Experimental results

In the laboratory, CeTl5Cu2N12O24 (Pn-3, Z = 2, diffraction) shows a unit cell volume of 1256 Å³.